Calculated properties

Crystal & Symmetry & System & lab value & Functional & Remark & Result \\
\hline
Cs2Na2P2Se6 & C2/m, monoclinic & - & - & r2SCAN+rVV10 & - & cesium electric field gradient (V_zz) 8.61 ×10²¹ V/m²; (V_xx − V_yy)/V_zz at the Cs site 0.28; abs(C_Q) for Cs 0.714 MHz; position of the highest-frequency peak in the cesium NQR spectrum 0.152 MHz; sodium electric field gradient (V_zz) -1.58 ×10²¹ V/m²; (V_xx − V_yy)/V_zz at the Na site 0.89 \\
skutterudite cobalt triphosphide & - & - & - & LAK & - & stiffness matrix element C33 296 GPa; stiffness matrix element C44 120 GPa; stiffness matrix element C66 120 GPa \\
Cu3F8Ti & C222, orthorhombic & - & - & HSE06 & - & calculated single-spin-channel band gap 2.70 eV \\
KNaPb2As2 & P3m1 & - & - & r2SCAN+rVV10 & - & formation energy relative to the convex hull 2 meV atom⁻¹; E_coh 2.81 eV/atom; theoretical density 5.75 g/cc; spin-orbit-corrected formation energy per atom -0.394 eV/atom \\
CoNiSi2 & P4mm, tetragonal & - & - & AM05 & - & mean density of states in a window of roughly ±0.2 eV centred on E_F 0.537 states/eV per atom; average band velocity magnitude at E_F 2.983 10⁵ m/s \\
Tl2CaNpS4 & P2/m & - & - & r2SCAN+rVV10 & - & conduction-band effective mass 4.00 m0 \\
As2PSn4 & I-42m, tetragonal & - & - & r2SCAN+rVV10 & - & elastic tensor component C11 49.4 GPa; elastic tensor component C12 28.8 GPa; elastic tensor component C13 42.2 GPa; elastic tensor component C33 60.4 GPa; elastic tensor component C44 3.2 GPa; elastic tensor component C66 14.9 GPa \\
Br6NpPb & C2/m, monoclinic & - & - & r2SCAN+rVV10 shifted to the HSE06 gap & - & long-wavelength index of refraction 2.04; high-frequency dielectric constant ε_∞ 4.16; RI at 589 nm 2.13; double refraction at long wavelengths 0.105; optical birefringence at 589 nm 0.147; photon energy hν at the 1 per micron onset of direct absorption 2.58 eV \\
HfPdPt6 & P4/mmm, tetragonal & - & - & r2SCAN & - & Drude plasma energy ħΩ_p 5.22 eV; root-mean-square Fermi velocity 4.35 ×10⁵ m/s; ρλ 8.83 ×10⁻¹⁶ Ω m²; plasma frequency along the direction where it is lowest 4.97 eV; ω_p,max 5.34 eV; resistivity scaling figure of merit ρλ for the best axis 8.65 ×10⁻¹⁶ Ω m² \\
HgNa2Se2 & I4/mmm, tetragonal & - & - & HSE06 & - & calculated band gap 2.0 eV \\
SrCa2Bi2 & P-3m1 & - & - & r2SCAN shifted to the HSE06 gap + SOC & - & calculated E_onset − E_g 0.30 eV; photon energy hν at the 10 per micron onset of direct absorption 1.81 eV; direct optical absorption coefficient α at λ = 589 nm 28 per μm; η_max of an ideal 0.5 μm thick solar cell (direct transitions only) 26.3 % \\
BaMn3O14P4 & P2_1/c, monoclinic & at T = 600 K & - & r2SCAN+U & - & lattice contribution to the thermal conductivity along a within one grain of size 100 nm 1.4 W/m-K; phonon thermal conductivity in the b direction inside one 100 nm grain 1.1 W/m-K; c-axis κ_ph within one 100 nm crystallite 1.3 W/m-K \\
Au2FORb6 & R-3m, rhombohedral & - & - & r2SCAN+rVV10 & - & calculated band gap 0.0 eV \\
AgHg2InS4 & I-42m & - & - & r2SCAN+rVV10 & - & formation energy relative to the convex hull 23 meV atom⁻¹; E_coh 2.83 eV/atom; theoretical density 6.27 g/cc; spin-orbit-corrected formation energy per atom -0.380 eV/atom \\
K4SiO4 (potassium orthosilicate) & P2_1/c, monoclinic & hole transport & - & r2SCAN + SOC & The holes are so heavy that they may hop rather than move in bands, which the calculation assumes & S at carrier concentration 1e+18 cm⁻³ and T = 600 K 824 uV/K; S at carrier concentration 1e+19 cm⁻³ and T = 600 K 626 uV/K; S at carrier concentration 1e+20 cm⁻³ and T = 600 K 427 uV/K; S at carrier concentration 1e+21 cm⁻³ and T = 600 K 227 uV/K \\
CsNb5W4Si18N36 & P-6 & (0001) surface, slab: large & - & learned potential, on a structure that it relaxed and DFT didn't & - & E_ads(O) from an ML potential on its own relaxed geometry without DFT relaxation 1.99 eV \\
C28H22Br4O4 & P-1 & - & - & r2SCAN+rVV10 shifted to the HSE06 gap & - & refractive index at 589 nm at 19° to the c axis 1.77; 589 nm refractive index along an indicatrix axis inclined at 33° to a 1.08; refractive index n for 589 nm light polarised nearly perpendicular to (010) 2.05 \\
GaBO3 (gallium borate) & Pnma, orthorhombic & - & - & r2SCAN & - & nearest-neighbour B–O distance 1.37 Å; nearest-neighbour Ga–O distance 1.96 Å \\
Ba3FeO8Si2 & C2/m, monoclinic & - & - & r2SCAN & - & modulus of elasticity in shear 47 GPa; Young's modulus 121 GPa \\
CuMgRhO4 & Imma & at 600 K & - & r2SCAN & - & phonon frequency below which 50% of the heat is carried 67 cm⁻¹; phonon frequency below which 90% of the heat is carried 180 cm⁻¹ \\
KLi2F3 & Immm & -0.8% biaxial strain in the (010) plane & - & r2SCAN & - & calculated minimum vertical band gap 8.285 eV \\
AgCaGe2O6 & C2/c, monoclinic & - & - & r2SCAN & - & mean Ag spin magnetic moment including the spin polarization it induces 1 μ_B \\
EuO2S2SrZn2 & P3m1, trigonal & - & - & r2SCAN & - & strontium electric field gradient (V_zz) 9.35 ×10²¹ V/m²; (V_xx − V_yy)/V_zz at the Sr site 0.00; abs(C_Q) for Sr 69.0 MHz; position of the highest-frequency peak in the strontium NQR spectrum 11.5 MHz; europium electric field gradient (V_zz) 19.1 ×10²¹ V/m²; (V_xx − V_yy)/V_zz at the Eu site 0.00 \\
InPd8Sn2(001) surface & Immm, orthorhombic & d_slab = 18.2 Å & - & r2SCAN & - & average distance from each atom to its closest neighbor 2.700 Å; geometric slab thickness excluding atomic radii 16.45 Å; shortest nearest-neighbor distance 2.632 Å \\
ordered GaP0.2As0.8 & I-4, tetragonal & - & - & LDA & - & harmonic mean of the directional hole effective masses 0.097 m0; G_H 48.00 GPa; E_VRH 119.2 GPa; stiffness matrix element C11 131.4 GPa; stiffness matrix element C12 44.41 GPa \\
CuLa2NP & P2_1/m, monoclinic & - & - & r2SCAN & - & La-5d N(E_F) per eV per La atom 0.81; La-4f N(E_F) per eV per La atom 0.058; Cu-3d N(E_F) per eV per Cu atom 0.074; P-3p N(E_F) per eV per P atom 0.058; N-2p N(E_F) per eV per N atom 0.085 \\
In2OSc4 & I4/mmm, tetragonal & - & - & r2SCAN & - & magnetic moment 0.0 μB per atom \\
InPd2Pt6 & C2/m, monoclinic & - & - & r2SCAN & - & Pd-4d N(E_F) per eV per Pd atom 0.96; Pt-5d N(E_F) per eV per Pt atom 1.31; In-5s N(E_F) per eV per In atom 0.059; In-5p N(E_F) per eV per In atom 0.11 \\
Rh5WZr6 & Immm, orthorhombic & - & - & r2SCAN & - & abs. cross section per particle volume (small sphere in water, 400–700 nm) 14 μm²/μm³; abs. cross section per particle volume (small sphere in water, 700–1350 nm) 5.1 μm²/μm³ \\
BaOSb2Sr3 & I4mm, tetragonal & at T = 300 K & - & r2SCAN+rVV10 & - & lattice contribution to the thermal conductivity along a within one grain of size 100 nm 2.5 W/m-K; phonon thermal conductivity in the b direction inside one 100 nm grain 2.5 W/m-K; c-axis κ_ph within one 100 nm crystallite 0.84 W/m-K \\
C12H12N2O5S & P-1, triclinic & - & - & r2SCAN+rVV10 & - & formation energy relative to the convex hull 194 meV atom⁻¹; E_coh 4.97 eV/atom; theoretical density 1.66 g/cc \\
U3O8 (triuranium octoxide) & P-31m, trigonal & - & volume 15.12 Å³/atom (diffraction) & r2SCAN & - & cell volume per atom 14 Å3/atom \\